crystal, symmetry, case, functional, remark, result, observed
Ti(PO4)Cl, P4/nmm, -, r²SCAN+rVV10, -, density 2.94 g/cm³; energy above competing phases 9 meV/atom; cohesive energy 5.67 eV/atom, -
LaSb3, Pm-3m, -, PBEsol with the coupling to phonons, -, Sommerfeld coefficient γ 11.07 mJ/(mol K²), -
SrRhH7, C2, -, r2SCAN meta-GGA, -, Bader charge of H -0.25 e, -
K3Cu2O4, Cmcm, -, HSE06 hybrid DFT, -, calculated least direct gap 2.26 eV; density 3.40 g/cm³, -
NaCl, -, -, HSE06 hybrid DFT, -, calculated band gap 6.6 eV, band gap 8.5 eV (NaCl type)
AlVC2, R-3m, -, r2SCAN meta-GGA, -, formation energy -0.1 eV per atom, -
LiMgN, F-43m, -, DFT-LDA, -, formation energy -0.9 eV per atom, -
CaFe2O4, Pna21, -, r²SCAN+U, -, largest atomic moment 3.70 μB; magnetisation 0.00 T; lead of parallel spins over the best other order -287 meV per magnetic atom, "CaFe2O4 (Pnma): ordered moment 4 μB (for Fe, 4.2 K)"
Ca3Fe2O5Br2, Fmm2, -, r2SCAN meta-GGA, -, density 4.07 g/cm³; energy above competing phases 10 meV/atom; cohesive energy 5.09 eV/atom, -
TiNbS6, Pm, -, rev-vdW-DF2, -, formation energy -1.0 eV per atom, -
GaAlPSb, Pmm2, -1.2% [010] uniaxial strain, PBEsol on HSE06 bands + spin-orbit coupling, doubtful, "hole mobility at 300 K (across the stress, on average) 601.4 cm²/(V s)", -
Y4Ti3WSi4, P-42m, interstitial He, r2SCAN meta-GGA, -, binding energy of one added He atom -1.20 eV; volume that one added He atom takes up 4.2 Å³; change of the cell's net moment with one He atom added -0.12 μB, -
Mg3TeF4, P-4m2, -, r²SCAN+rVV10, -, formation energy -3.0 eV per atom, -
TiNbCN, R3m, "chlorine on the carbon site, 25% Cl doping", rev-vdW-DF2, -, density of states within about 0.4 eV of the Fermi level 0.429 states/eV per atom, -
6H-RbMnCl3, -, -, r²SCAN+U+rVV10, -, density 3.16 g/cm³; energy above competing phases -9 meV/atom, "density 3.107 g/cm³ (hexagonal, hexagonal BaTiO3 type, X-ray density)"
MgPbO2, P4mm, "two-dimensional crystal, thickness of 2 layers", MACE-MPA-0+D3(BJ) (machine-learned potential), -, cleavage energy 0.4 J/m², -
InTaF6, R-3, -, r2SCAN meta-GGA, -, density 4.47 g/cm³; cohesive energy 5.07 eV/atom, -
SrPoO3, Pnma, -, r2SCAN meta-GGA, -, density 7.25 g/cm³; energy above competing phases -4 meV/atom; cohesive energy 4.45 eV/atom, -
Cs4Na5Sb3, P-43m, -, r²SCAN+rVV10, -, density 3.38 g/cm³; energy above competing phases 177 meV/atom; cohesive energy 1.82 eV/atom, -
NdB6, Pm-3m, -, GGA-PBE, -, formation energy -0.5 eV per atom, "formation enthalpy -327 kJ/mol, or -0.484 eV per atom (at 298 K)"
cubic HgTe, F-43m, pressure: 8 GPa, SCAN, -, volume 30 Å³ per atom, HgTe (F-43m) at ambient pressure: volume 33.50 Å³/atom (diffraction)
Li2CeN2, P-3m1, -, r2SCAN meta-GGA, -, density 5.02 g/cm³; cohesive energy 4.46 eV/atom, -
Rb2CoF6, Fm-3m, -, r²SCAN+U, -, largest atomic moment 0.91 μB; magnetisation 0.08 T; lead of parallel spins over the best other order 0.0 meV per magnetic atom, -
honeycomb Na2IrO3, -, -, r2SCAN meta-GGA, -, volume 11 Å³ per atom, -
Ca3PI3, Pm-3m, -, r²SCAN+rVV10, -, volume 33 Å³ per atom, Ca3PI3 (I4132): volume 33.35 Å³/atom (diffraction)
SrGaSbO, P63mc, -, HSE06 hybrid DFT, -, calculated least direct gap 2.03 eV, -
SnMoO4, P213, -, r²SCAN+rVV10, -, density 4.96 g/cm³; energy above competing phases 139 meV/atom; cohesive energy 5.39 eV/atom, -
C54 TiSi2, -, -, GGA-PBEsol, -, net magnetic moment 0.0 μB per atom, -
B2O3, R-3c, "sheet, 2 layers", r²SCAN+rVV10, -, cleavage energy 0.3 J/m², -
Rb6Te2Se, Immm, -, GGA-PBEsol, -, shear modulus (Hill average) 6.01 GPa; Young's modulus (Hill average) 15.69 GPa; highest zone-centre vibration of the computed cell 97.46 cm⁻¹; energy of mixing from Rb2Se and Rb2Te in the Fm-3m structure 4.905 meV/atom; Poisson's ratio (Hill average) 0.307; longitudinal speed of sound in a polycrystal 2.552 km/s, -
LiPtH2, R-3m, -, GGA-PBEsol, -, phonon-limited resistivity at 300 K along the best direction 3.04 μΩ cm; ratio of the highest to the lowest resistivity by direction 136.03; phonon-limited resistivity at 77 K by Ziman's formula 0.78 μΩ cm; rise of the phonon-limited resistivity with temperature at 300 K 0.364 % per K; Drude lifetime of the electrons at 300 K 34.8 fs; plasma energy in PBEsol 5.56 eV, -
HfNbCN, P4/mmm, -, PBEsol with the coupling to phonons, -, Sommerfeld coefficient γ 5.79 mJ/(mol K²), -